First-principles data

formula	symmetry	system	theory	result	observed
cubic GaLa3	#221	-	r2SCAN	ρ_calc 6.70 g cm⁻³; decomposition energy (negative if stable) 62 meV/atom; density of states at the Fermi level 1.39 per eV per atom	-
orthorhombic RhLiSi	#62	-	r2SCAN	ρ_calc 5.24 g cm⁻³; cohesion energy 4.61 eV atom⁻¹; density of states at the Fermi level 0.25 per eV per atom	-
hexagonal SrNaP	#189	-	r2SCAN	average effective mass of the heavier carrier 0.54 m₀	-
orthorhombic HgSrNa2Sb2	#26	temperature: 300	Boltzmann equation in PET-MAD, on a structure that the potential relaxed and DFT didn't	wave-like tunneling fraction of κL at 300 K from the Boltzmann transport equation with a machine learning potential 35 %; τ_4ph⁻¹/τ_tot⁻¹ for heat-carrying phonons at T = 300 K (machine-learned potential, Boltzmann equation) 14 %; κ-weighted median phonon MFP (MLIP, BTE, 300 K) 5.3 nm	-
CdZnSe2	R3m	-	HSE06@PBE	calculated energy band gap 1.6 eV	CdZnSe2 (alloy, F-43m): band gap = 2.1 eV (experimental value quoted from Adachi's 2009 compilation)
tetragonal Hf3Ge2	#127	substitutional aluminum on the germanium site, 1 of 12 replaced	PET-OMat-S (machine-learned potential)	substitutional energy 1.0 eV	-
B2 AlNi	#221	-	LAK	average volume per atom 12 Å³ per atom	volume = 11.96 Å³/atom (diffraction)
tetragonal BeIr5Mg2B2	#127	-	PBE	total magnetic moment per atom 0.0 μ_B/atom	-
rosiaite-type CaSb2O6	-	-	PBEsol	calculated lowest direct bandgap 3.143 eV	-
tetragonal BiBa2	#139	-	r2SCAN+rVV10	average volume per atom 44 Å³ per atom	-
monoclinic PdK2TeO5	#11	-	r2SCAN	ρ_calc 4.23 g cm⁻³; decomposition energy (negative if stable) 33 meV/atom; cohesion energy 3.79 eV atom⁻¹	-
tetragonal RhCaH2	#123	-	r2SCAN	r2SCAN electron-phonon resistivity at 300 K in the lowest-resistivity direction 2.81 μΩ cm; resistivity anisotropy ρ_max/ρ_min (r2SCAN) 2.87; phonon-limited resistivity at 77 K from the Ziman formula (r2SCAN) 0.45 μΩ cm; temperature coefficient of the phonon-limited resistivity at 300 K 0.51 % per K; Drude relaxation time at 300 K (r2SCAN) 44.6 fs; r2SCAN plasma frequency 5.53 eV	-
cubic ordered K0.25Na0.75H	#221	-	PBEsol	bulk modulus B 21 GPa	-
monoclinic Pb2P2Se6	#14	-	DD-RSH-CAM with spin-orbit coupling	calculated energy band gap 2.2 eV	band gap = 1.88 eV (monoclinic, indirect)
orthorhombic KBrCl2	#61	-	DD-RSH-CAM with spin-orbit coupling	calculated DD-RSH-CAM minimum direct gap minus fundamental gap 0.10 eV	-
monoclinic MoRb2Se4	#11	-	an optimally tuned hybrid (PBE-based)	optimally tuned αSR 24.3 %; spread of the WF selected for tuning 2.71 Å²	-